First-principles data

Sc3Pd2Zn9 in Immm was studied in r²SCAN, where its average Bader volume of Sc equals 12.1 Å³, its average Bader volume of Pd equals 20.2 Å³ and its average Bader volume of Zn equals 16.5 Å³. RbMgCl3 in P63/mmc was studied in r2SCAN+rVV10, where its zz component of the Mg electric-field-gradient tensor in its principal axis system equals -0.095 ×10²¹ V/m², its asymmetry parameter of the electric field gradient at Mg equals 0.00, its magnitude of the Mg quadrupole coupling constant equals 0.459 MHz and its highest NQR transition frequency for Mg equals 0.138 MHz. Within r2SCAN+rVV10, ZrCo3B2 in P6/mmm is found to have a volume of 10 Å^3/atom. Experimentally, ZrCo3B2 (P6/mmm) has a volume of 10.39 Å³/atom (diffraction). Within r²SCAN, HfO2 in Pmn21 (at T = 300 K) is found to have a force from third-order IFCs as % of that from second-order IFCs at classical thermal displacements of 12, a four-phonon percentage of the total scattering rate of heat-carrying phonons of 4 and a Wigner coherence term as a percentage of total κL of 2. NaSm2IrO6 in P21/c was studied in HSE06 (remark: 4f levels left out), where its calculated minimum direct band gap equals 1.51 eV. CH2B3N3 in Pmm2 (gap: HSE06) was studied in the Bethe-Salpeter equation (on r2SCAN's bands, from HSE06's gap), where its first bright exciton energy (based on the HSE06 gap) equals 4.95 eV. the Cs3AgO(21-30) surface in P63/mmc was studied in r²SCAN (remark: perhaps lowered by a distortion), where its surface energy σ equals 0.1 J/m2. SrPoO3·H2O in P21/c was studied in r2SCAN+rVV10, where its Po 6p orbital occupancy per atom equals 1.9, its polonium 6p band centre (filled states only, valence band top at zero) equals -3.37 eV, its O 2p orbital occupancy per atom equals 5.1, its oxygen 2p band centre (filled states only, valence band top at zero) equals -1.90 eV, its H 1s orbital occupancy per atom equals 0.4 and its hydrogen 1s band centre (filled states only, valence band top at zero) equals -6.61 eV. VMn2Ge in P4/mmm was studied in PBEsol+SOC, where its net spin moment equals 0.2 μB/atom. Within HSE06, the ScFeAl2(110) surface in P4/mmm (thickness t = 8.3 Å) is found to have an average DOS within approximately ±0.2 eV of the Fermi level of 0.357 states/eV per atom, a DOS spin polarization near EF of 5.93 % and a largest on-site spin moment of 2.830 μB. Sr3EuN2I2 in P3m1 was studied in HSE06, where its calculated bandgap energy equals 1.6 eV. the Cu5Si(11-20) surface in P-62m (terminated by 3 Cu, with Cu2Si beneath) was studied in r²SCAN, where its vacuum work function equals 4.7 eV.